Computed values

We ran r²SCAN+rVV10 on C<sub>8</sub>H<sub>20</sub>Cu<sub>4</sub>N<sub>2</sub>O<sub>18</sub>P<sub>4</sub> (space group P-1, no. 2) and found that its volume per atom is 9.4 Å^3/atom.
When In<sub>2</sub>Cu<sub>9</sub>Ti (space group R-3m, no. 166) is calculated with DFT (r2SCAN), the volume per atom is 13.8 Å^3/atom.
When CuMo<sub>2</sub>Ti<sub>3</sub> (space group P4/mmm, no. 123) is calculated with hybrid DFT (HSE06), the volume per atom is 15.4 Å^3/atom.
When Cu<sub>3</sub>RhSr<sub>3</sub> (space group C2/m, no. 12) is calculated with DFT (r2SCAN), the volume per atom is 25.0 Å^3/atom.
When Hg<sub>2</sub>PbTeSSe (space group P2<sub>1</sub>, no. 4) is calculated with DFT-PBEsol, the volume per atom is 30.6 Å^3/atom.
When BiPdRhLaAs (space group P4/nmm, no. 129) is calculated with DFT (r2SCAN), the volume per atom is 21.6 Å^3/atom.
Measurements on AgCO2 (P21/c) find a volume of 12.44 Å³/atom (300 K, diffraction). When AgCO<sub>2</sub> (space group P2<sub>1</sub>/c, no. 14) is calculated with DFT (r2SCAN), the volume per atom is 12.2 Å^3/atom.
We ran PET-OMat-S (machine-learned potential) on ordered PbSnSe<sub>0.5</sub>TeS<sub>0.5</sub> (space group Pm, no. 6) and found that its volume per atom is 31.5 Å^3/atom.
When PdRh<sub>3</sub>Mg<sub>4</sub> (space group I4/mmm, no. 139) is calculated with DFT (r2SCAN), the volume per atom is 14.9 Å^3/atom.
We ran DFT (r2SCAN) on In<sub>2</sub>PdCa<sub>8</sub> (space group C2/m, no. 12) and found that its volume per atom is 32.0 Å^3/atom.
When In2GaTe2S (space group P4mm) (at 4 GPa) is calculated with DFT (LDA), the volume per atom is 24.3 Å^3/atom.
When ZnTi<sub>2</sub>Ge (space group I4/mmm, no. 139) is calculated with HSE12, the volume per atom is 15.1 Å^3/atom.